First-principles data

r2SCAN run on Ti3V2As3 in P63/mcm finished: Js = 0.049 T, spin polarization at the Fermi level = -4 %
r2SCAN run on Ag₃La₃Sc₂ in Immm finished: Js = 0.10 T, spin polarization at the Fermi level = -9 %
r2SCAN run on Co₉NbTa₂ in R3̄m finished: Js = 0.46 T, spin polarization at the Fermi level = -90 %
r2SCAN+rVV10 run on PaOTe in P4/nmm finished: Js = 0.18 T, spin polarization at the Fermi level = 89 %
r2SCAN run on TiMo3N4 in Pm-3m finished: Js = 0.074 T, spin polarization at the Fermi level = 3 %
r2SCAN+rVV10 run on CaPaCl6 in C2/m finished: Js = 0.049 T
r2SCAN run on AgBa₃Sr₃Zn₂ in P6̄2m finished: Js = 0.009 T, spin polarization at the Fermi level = 4 %
r2SCAN run on AuLaYZn in P4mm finished: Js = 0.023 T, spin polarization at the Fermi level = -7 %
r2SCAN run on GeLa₄NSi in Cmcm finished: Js = 0.020 T, spin polarization at the Fermi level = 23 %
r2SCAN run on Al₂IrMn₄Ni in P4̄m2 finished: Js = 0.15 T, spin polarization at the Fermi level = -9 %
r2SCAN run on Co₇La₃Ni₂ in R3̄m finished: Js = 0.12 T, spin polarization at the Fermi level = -33 %
r2SCAN+U run on Cl₂O₂Pu in Pnma finished: Js = 0.22 T
r2SCAN run on Rh₂UZn₂₀ in Fd3̄m finished: Js = 0.088 T, spin polarization at the Fermi level = 21 %
r2SCAN+rVV10 run on Ce₂RaTe₃ in P3̄m1 finished: Js = 0.14 T, spin polarization at the Fermi level = 55 %
r2SCAN+U run on Li3CrV4O8 in C2/m finished: Js = 0.24 T
r2SCAN+U run on MnO₂₀Ru₄Sr₁₀ in I4/mmm finished: Js = 0.018 T, spin polarization at the Fermi level = -5 %
r2SCAN run on Ag₂CLa₈Ru in P1̄ finished: Js = 0.029 T, spin polarization at the Fermi level = -4 %
r2SCAN+rVV10 run on CeLa₃Se₈Tl₄ in R3̄m finished: Js = 0.023 T
r2SCAN+rVV10 run on AgS₆Tl₂U₂ in C2/m finished: Js = 0.12 T
r2SCAN run on MnS₈Ta₃ in P6₃mc finished: Js = 0.21 T, spin polarization at the Fermi level = -1 %
r2SCAN+U run on Cu₃O₄Y in Pm3̄n finished: Js = 0.26 T, spin polarization at the Fermi level = -100 %
r2SCAN run on NbNi6Zn in P4/mmm finished: Js = 0.065 T, spin polarization at the Fermi level = -77 %
r2SCAN run on EuNa₅P₄Ta in Cc finished: Js = 0.30 T
r2SCAN+U run on Ba2La2CoW2O12 in R-3m finished: Js = 0.14 T [experiment: Ba2La2CoW2O12 (R-3): saturation moment per atom 0.1158 μB (powder, 1.8 K, SQUID magnetisation)]
r2SCAN run on Cr2Co3Ni3 in Pmmm finished: Js = 0.17 T, spin polarization at the Fermi level = 92 %
r2SCAN+U run on AlCrIn₂O₆ in R3 finished: Js = 0.33 T
r2SCAN+rVV10 run on Cs3Ce3ThTe8 in R-3m finished: Js = 0.053 T
r2SCAN run on Ni₈Ru in I4/mmm finished: Js = 0.92 T, spin polarization at the Fermi level = -55 %
r2SCAN run on RbK2Gd(PO4)2 in P-3m1 finished: Js = 0.37 T
r2SCAN run on Co₂IrPd in P4/mmm finished: Js = 1.21 T, spin polarization at the Fermi level = -50 %
r2SCAN run on CrPt7 in Fm-3m finished: Js = 0.41 T, spin polarization at the Fermi level = 25 %
r2SCAN run on S₈SbV₄ in F4̄3m finished: Js = 0.34 T